Computed values

PBEsol gives Au1 Pd5 in Cmmm a lowest optical phonon at the zone centre (negative if imaginary) of 112.2 cm⁻¹.
When unstrained Cu2ZnSnS4 (I-4) is measured, the thermal conductivity is 5.1 W/(m K) (single crystal, 295 K, 3-omega method). PBEsol gives kesterite-type Cu2ZnSnS4 (+2.4% equibiaxial strain in (001)) a lowest optical phonon at the zone centre (negative if imaginary) of 75.69 cm⁻¹, a mean lattice thermal conductivity at 300 K of 10.20 W/(m K), a lattice thermal conductivity across the c axis at 300 K of 10.44 W/(m K), a lattice thermal conductivity along the c axis at 300 K of 9.711 W/(m K) and a mean lattice thermal conductivity at 300 K with a single isotope of each element of 10.34 W/(m K).